| Formula | Space group | Functional | Spin moment per Ni atom [μ_B] | Spin moment per Mn atom [μ_B] | measured |
|---|---|---|---|---|---|
| Ni2MnIn | Fm-3m | optB88-vdW | 0.32 | 3.50 | ordered moment = 0.2 μB (for Ni, 50 K, neutron powder diffraction), ordered moment = 3.7 μB (for Mn, 15 K, XMCD) |